| Compound | Space group | System | Method | Remark | Result | observed |
|---|---|---|---|---|---|---|
| monoclinic MoO6PdSr2 | C2/m, monoclinic | - | DFT (r2SCAN) | - | Vzz at the Sr nucleus -6.75 ×10²¹ V/m²; quadrupole asymmetry parameter for strontium 0.41; absolute value of eQV_zz/h at the strontium nucleus 49.8 MHz; highest ν_NQR(Sr) 8.18 MHz; Vzz at the Mo nucleus -13.5 ×10²¹ V/m²; quadrupole asymmetry parameter for molybdenum 0.12 | - |
| tetragonal BaFPZn | P4/nmm, tetragonal | barium vacancy, defect formation energy minimized over growth conditions | r2SCAN with HSE06 band edges | - | ΔHf (EF = E_VBM + Eg/2) 2.31 eV | - |
| orthorhombic Ca2N3Nb | Cmc21, orthorhombic | - | DFT (r2SCAN) | - | E_above_hull 0.0 meV per atom; E_coh 5.57 eV per atom; mass per unit volume 3.69 g/cc | - |
| tetragonal CuFeMnS4 | P4122, tetragonal | (110) facet, Cu termination above Mn2Fe2S8 | DFT (r2SCAN) | - | outward displacement of the outermost Cu atoms relative to the slab centre -1.97 angstrom | - |
| tetragonal BCo3 | I-4, tetragonal | - | DFT (r2SCAN) | - | ΔEf -0.10 eV per atom | - |
| monoclinic Ge2O6Sn | C2/c, monoclinic | - | DFT (r2SCAN) | - | incompressibility 78 GPa | - |
| amorphous Zn76Mg24 oxide | - | - | r2SCAN+rVV10 | a learned potential made the glass | dens. 4.88 g/cc | - |
| orthorhombic S2Si | Ibam, orthorhombic | aluminum incorporated on the silicon sublattice | hybrid DFT (HSE06) | - | charge-state transition level (0/-) referenced to the VBM 0.74 eV; charge-state transition level (0/-) under the CBM 3.10 eV | - |
| monoclinic CFeGeMn2 | C2/m, monoclinic | - | DFT (r2SCAN) | - | DOS at the Fermi level 0.38 per eV per atom | - |
| cubic NpRh3 | Pm-3m, cubic | - | DFT (r2SCAN) | - | N(EF) with SOC 1.27 per eV per atom | - |
| Au2SnSb | R3m | - | MACE-MPA-0 (machine-learned potential) | - | incompressibility 67 GPa | - |
| Ru6Ga5Ge | Cmmm | - | DFT (r2SCAN) | - | colour parameter L* 66; a* -7; CIELAB b* -13; CIELAB chroma C* 15 | - |
| monoclinic I3NdO9 | P21/c, monoclinic | fluorine incorporated on the oxygen sublattice, 4e (0.13, 0.6, 0.49), μi from equilibrium with the host's decomposition phases | r2SCAN with HSE06 band edges | further charges may be stable | ΔHf (EF = E_VBM + Eg/2) 1.49 eV | - |
| tetragonal CoGa2Mn | I4/mmm, tetragonal | - | DFT (r2SCAN) | - | largest local spin moment inside an integration sphere 3.50 μB | - |
| monoclinic Hg3S4Tl2 | C2/c, monoclinic | based on the r²SCAN-rVV10 crystal structure | HSE06 with spin-orbit coupling | - | calculated bandgap energy 2.23 eV | optical gap 2.05 eV (at an unstated temperature) |
| monoclinic O6SrV2 | C2/m, monoclinic | - | r2SCAN + spin-orbit coupling | - | spin-orbit-induced spin splitting in the valence band 0.00 meV; spin-splitting coefficient αVB 0.00 eV Å; magnitude of the conduction-band spin splitting 0.00 meV; spin-splitting coefficient αCB 0.00 eV Å | - |
| trigonal Mn2Se3Te | P-3m1, trigonal | - | r2SCAN+rVV10 | - | Vzz at the Te nucleus 8.00 ×10²¹ V/m²; quadrupole asymmetry parameter for tellurium 0.00; Vzz at the Se nucleus -2.46 ×10²¹ V/m²; quadrupole asymmetry parameter for selenium 0.38 | - |
| tetragonal Al2As3Ga | I-4m2, tetragonal | at a pressure of 2 GPa | B1WC | - | calculated direct gap Eg,dir 2.173 eV | - |
| rhombohedral Co10NbTi | R-3, rhombohedral | - | DFT (r2SCAN) | doubtful | magnetic moment 1.11 μ_B/atom | - |
| Ti5Si | Cmmm | - | DFT (r2SCAN) | - | Fermi-level DOS projected onto Ti 3d orbitals (per eV per Ti atom) 0.78; Fermi-level DOS projected onto Si 3p orbitals (per eV per Si atom) 0.096 | - |
| tetragonal AlFeGa | P42/mmc, tetragonal | - | PBEsol+DMFT | not the ground state | calculated bandgap energy 0.00 eV | - |
| C12H10BiBr3N2 | P-1 | - | r2SCAN+rVV10 | - | C44 3.9 GPa; C55 3.4 GPa; C66 40.3 GPa; C14 2.6 GPa; C15 0.7 GPa; C16 44.4 GPa | - |
| hexagonal Be13Li3Pd2 | P-6m2, hexagonal | - | DFT (r2SCAN) | - | incompressibility 106 GPa | - |
| rhombohedral BiO3Y | R3c, rhombohedral | antisite bismuth on the yttrium sublattice | r2SCAN with HSE06 band edges | further charges may be stable | charge-state transition level (2+/0) referenced to the VBM 1.36 eV; charge-state transition level (2+/0) under the CBM 2.95 eV | - |
| hexagonal BeLa3S7V | P63, hexagonal | - | DFT (r2SCAN) | - | calculated direct gap Eg^dir 0.24 eV | - |
| triclinic Cr3O24P6V | P1, triclinic | - | r2SCAN+U | - | effective density of states in the valence band at room temperature 1.9e+20 cm^-3; VB1–VB2 splitting in the spin channel of the VBM 0.05 eV; energy separation between the spin-up and spin-down valence-band maxima 0.48 eV | - |
| hexagonal AsMnNi | P-62m, hexagonal | (10-10) facet, Mn termination above As | DFT (r2SCAN) | - | atom-projected moment m of the Mn atoms closest to the surface 4.04 μB | - |
| monoclinic O8Ta2Zn3 | C2/c, monoclinic | phosphorus incorporated on the oxygen sublattice (site 4 of 4), 1 out of 16 | DFT (r2SCAN) | - | total magnetization of the cell 1 μB; highest spin moment of any atom 0.434 μB | - |
| orthorhombic AlNb4 | Fmmm, orthorhombic | - | DFT (r2SCAN) | - | imaginary dielectric function ε2 (interband only) at 3 eV 17; imaginary dielectric function ε2 (interband only) at 5 eV 15 | - |
| orthorhombic PtSi(100) on a tetragonal Zr3GeO8(101) substrate | - | - | r2SCAN+rVV10 with HSE06 band edges | this method failed a lab check: a barrier's change between two metals on one substrate | electron Schottky barrier 1.96 eV; hole Schottky barrier 3.75 eV | - |
| orthorhombic NbO4Sc | Cmcm, orthorhombic | gap: own, wavelength: 2000, height: 400 | r2SCAN, with independent particles | - | maximum principal index of refraction at λ = 2000 nm 2.40 | - |
| K2UPuSe4 | P2/m | - | r2SCAN+rVV10 | - | mean K Bader volume 21.5 Å3; mean U Bader volume 22.6 Å3; mean Pu Bader volume 22.2 Å3; mean Se Bader volume 38.3 Å3 | - |